Computed values

We ran PBE on B1 rubidium fluoride (at p = 1 GPa) and found that its electron band mass is 0.47 mₑ.
When hexagonal TlSm2 in P6_3/mmc is calculated with PBE, the density ρ is 9.25 g/cc, the ΔE vs. competing phases is 17 meV/atom and the total density of states (TDOS) at EF is 1.26 per eV per atom.
When rhombohedral LuCu3B2O6 in R-3 is calculated with r2SCAN, the formation energy is -2.0 eV per atom.
When cubic magnesium monoxide (MgO) in Fm-3m is calculated with GW (G0W0 from PBE), the computed E_gap is 7.2 eV. In experiments on it, the band gap is 7.8 eV (magnesia).
When rhombohedral Cr5O12 in R-3 is calculated with r2SCAN+U, the maximum local magnetic moment is 2.28 μB, the magnetisation μ0M is 0.00 T and the min(E_non-FM) − EFM is -16 meV per magnetic atom.
We ran SCAN on rock-salt BaSe in Fm-3m (-1% biaxial strain in the (001) plane) and found that its strain-induced change in total energy is 2.834 meV/atom and its avg. in-plane stress (+ = tension) is -1.070 GPa.
We ran PBEsol on RuNiSi4 in R-3m (at 6 GPa) and found that its DOS within ~0.2 eV of EF is 0.333 states/eV per atom.
When tetragonal ordered Rb0.5K0.5Cl in P4/mmm is calculated with PBEsol, the bulk modulus B0 is 18 GPa. Experiment gives Rb0.5K0.5Cl (alloy, rock salt, Fm-3m) a bulk modulus of 16.9 GPa (300 K, adiabatic, from single-crystal constants, resonance).
When monoclinic LuLiO2 in C2/c is calculated with r2SCAN, the average volume per atom is 12 Å³/atom.
We ran rev-vdW-DF2 on tetragonal thallium monofluoride in P4/nmm and found that its formation energy is -1.8 eV per atom. Measurements on TlF (Pbcm) find a formation enthalpy of -325 kJ/mol (298 K).
When orthorhombic lead pyrotantalate (Pb2Ta2O7) in Ima2 is calculated with DD-r2SCANH with spin-orbit coupling, the minimum direct energy gap less the fundamental gap with the dielectric-dependent hybrid DD-r²SCANH is 0.00 eV.
When orthorhombic InKCl2 in Cmcm is calculated with r2SCAN+rVV10 (remark: or more), the electron effective mass in the heaviest direction is 50 mₑ and the largest principal effective mass of holes is 50 mₑ.
We ran r2SCAN on 1T-TiTe2 in P-3m1 and found that its magnetic moment per atom is 0.0 μB per atom.
We ran r2SCAN+rVV10 on tetragonal LaSbTe in I4/mmm and found that its magnetic moment per atom is 0.0 μB per atom.
We ran PBEsol on ZrO2: monoclinic ZrO2 with 1 C and 2 Si added, and 2 Zr removed, structure 16ad34 and found that its ΔE vs. initial structure is 0.13 eV.
When In in I4/mmm (-2.4% uniaxial strain along [100]) is calculated with LDA, the DOS within ~0.2 eV of EF is 0.423 states/eV per atom, the ⟨vF⟩ is 15.50 10⁵ m/s, the Drude ħω_p (rms average over x, y and z) is 11.05 eV and the product of resistivity and electron mean free path, averaged over directions is 6.726 10⁻¹⁶ Ω m². In the lab, unstrained In (I4/mmm) shows a plasma energy of 10.9 eV (unrestricted Drude plus two-Lorentz fit).
When monoclinic MgH2F4 in P2_1/c (start: r²SCAN) is calculated with G0W0 from r2SCAN, the G0W0-corrected r2SCAN minimum direct band gap is 13.28 eV and the minimum direct gap minus fundamental gap from G0W0 on top of r2SCAN is 0.00 eV.
We ran r2SCAN on hexagonal CuNaSe in P6_3/mmc (gap: HSE06, wavelength: 808, thickness: 500) and found that its computed Kane energy parameter of the lowest vertical band-to-band transition is 4.02 eV.
When orthorhombic GaPdEu in Pnma is calculated with r2SCAN, the shear modulus G is 16 GPa and the elastic modulus is 44 GPa.
We ran r2SCAN on tetragonal In2SrSe4 in I422 and found that its formation energy is -1.2 eV per atom.
We ran r2SCAN on CeMgRu2B8 in Amm2 and found that its magnetic moment per atom is 0.0 μB per atom.
When cubic Tc4Cu3O12 in Im-3 (nonmagnetic calculation) is calculated with r2SCAN, the average volume per atom is 10 Å³/atom.
We ran r2SCAN, an upper bound on monoclinic GeF3 in P2_1 and found that its polar well depth is 14.7 meV/atom and its barrier height ΔE for switching the polarization from +P to −P is 14.7 meV/atom.
When monoclinic ThBaNaF7 in P2_1/m is calculated with r2SCAN, the magnetic moment per atom is 0.0 μB per atom.